First-principles data

InBiS3 in Pnma
functional: DFT-PBEsol
mean atomic volume: 23.6 Å³ per atom

Na₄GaCl₅ in C2/m, #12, -2% equibiaxial strain in (001)
functional: DFT-r2SCAN
mean atomic volume: 22.4 Å³ per atom

Mg₅ZnO₆ in P3̄m1, #164, +1.5% equibiaxial strain in (0001)
functional: PET-OMat-S (machine-learned potential)
mean atomic volume: 10.0 Å³ per atom

MnIrZn₄ in C2/m, #12
functional: DFT-PBEsol
mean atomic volume: 13.4 Å³ per atom

LaRhSe₃ in Pnma, #62
functional: DFT-r2SCAN
mean atomic volume: 22.3 Å³ per atom

Ca₂BiBr in R3̄m, #166, under uniaxial strain of +1% in the [0001] direction
functional: DFT-HSE06
mean atomic volume: 33.6 Å³ per atom

Ac3AlS6 in Cmc21
functional: r2SCAN+rVV10
mean atomic volume: 28.2 Å³ per atom

Ba₃ZnO₄ in R3̄c, #167
functional: DFT (LDA)
mean atomic volume: 17.5 Å³ per atom

hexagonal Sc₃In in P6₃/mmc, #194
functional: vdW-DF2
mean atomic volume: 24.1 Å³ per atom
lab value: volume = 23.13 Å³/atom (diffraction)

Nb₅O₇ in Pmm2, #25
functional: DFT-r2SCAN
mean atomic volume: 12.2 Å³ per atom

Cu₂HgBr₃I in P1, #1
functional: DFT-PBEsol
mean atomic volume: 28.2 Å³ per atom

HfTiZr2O2 in P1, at 3 GPa
functional: HSE03
mean atomic volume: 14.6 Å³ per atom

YZr₂Te₃ in Pmm2, #25
functional: r2SCAN+rVV10
mean atomic volume: 25.6 Å³ per atom

Sr₂CrTcO₆ in R3̄, #148
functional: r2SCAN+U
mean atomic volume: 11.8 Å³ per atom

LaMgIr₄ in F4̄3m, #216
functional: DFT-r2SCAN
mean atomic volume: 17.9 Å³ per atom

CuCo₂Al₃ in P4/mmm, #123
functional: DFT-HSE06
mean atomic volume: 11.8 Å³ per atom

NiCu₃Al₂ in C2/m, #12
functional: DFT-PBEsol
mean atomic volume: 12.4 Å³ per atom

InAl₃N₂As₂ in P3m1, #156, pressure: 10 GPa
functional: DFT-HSE06
mean atomic volume: 16.1 Å³ per atom

InNbCN in P6̄m2, #187
functional: DFT-PBEsol
mean atomic volume: 11.9 Å³ per atom

TiNbCr₂N₄ in Pmm2, #25, pressure: 4.5 GPa
functional: DFT-PBEsol
mean atomic volume: 9.0 Å³ per atom

Pt3Au6ZnHg2 in Cmm2, -2% biaxial strain in the (100) plane
functional: PET-OMat-S (machine-learned potential)
mean atomic volume: 17.5 Å³ per atom

CdPdO3 in Cmcm
functional: r2SCAN+rVV10
mean atomic volume: 11.0 Å³ per atom

Ag(OH)F in P2₁2₁2₁, #19
functional: DFT-r2SCAN
mean atomic volume: 10.9 Å³ per atom

YZrCo₄ in F4̄3m, #216
functional: DFT-PBEsol
mean atomic volume: 13.7 Å³ per atom